First-principles data

In experiments on OYb (Fm-3m), the band gap is 0.25 eV (film, optical absorption). When rock-salt OYb is calculated with hybrid DFT (HSE06), the calculated direct band gap is 0.74 eV and the bandgap calculated with spin–orbit coupling (SOC) is 0.00 eV.
We ran r2SCAN shifted to the HSE06 gap on orthorhombic AgS2SeSrY (Cmcm) and found that its calculated excess of the optical onset over the energy gap is 0.28 eV, its direct absorption onset at α = 10 μm⁻¹ is 3.75 eV, its coefficient of direct absorption for 589 nm light is 0.00 per μm and its ideal PCE at 0.5 μm absorber thickness (direct transitions only) is 6.7 %.
When monoclinic AlHfMgN4Sc (P2/m) is calculated with hybrid DFT (HSE06), the calculated band-gap energy is 1.55 eV.
We ran DFT (r2SCAN) on monoclinic FNb3O7 (Cm) (300 K) and found that its frequency ω at which the normalized cumulative κ_L of 100 nm grains reaches 50% is 126 cm^-1 and its frequency ω at which the normalized cumulative κ_L of 100 nm grains reaches 90% is 469 cm^-1.
When monoclinic C4H12N2NiO6S2 (P2_1/c) is calculated with r2SCAN+rVV10, the hull distance is 166 meV atom⁻¹, the cohesive energy is 4.21 eV atom⁻¹ and the theoretical density is 2.19 g cm⁻³.
We ran WC on tetragonal AgF4La (P4/mmm) and found that its heat of formation is -3.09 eV atom⁻¹.
We ran DFT (r2SCAN) on the tetragonal Gd2Hg (110) surface (I4/mmm) (remark: on (110), next to Gd) and found that its r2SCAN activation energy for dissociation of adsorbed NH3 is 0.68 eV, its final-state energy for NH3 dissociation onto adjacent sites (r2SCAN) is -2.20 eV and its energy of the NH3 dissociation transition state with the r2SCAN functional is -0.19 eV.
When RbFe(SO4)2 (P-3) is calculated with r2SCAN+U shifted to the HSE06 gap, the refractive index extrapolated to infinite wavelength is 1.68, the clamped-ion dielectric permittivity ε(∞) is 2.82, the n at 589 nm is 1.72, the zero-frequency electronic birefringence Δn(0) is 0.005, the birefringence value (Δn) at λ = 589 nm is 0.004 and the reciprocal dispersive power is 20.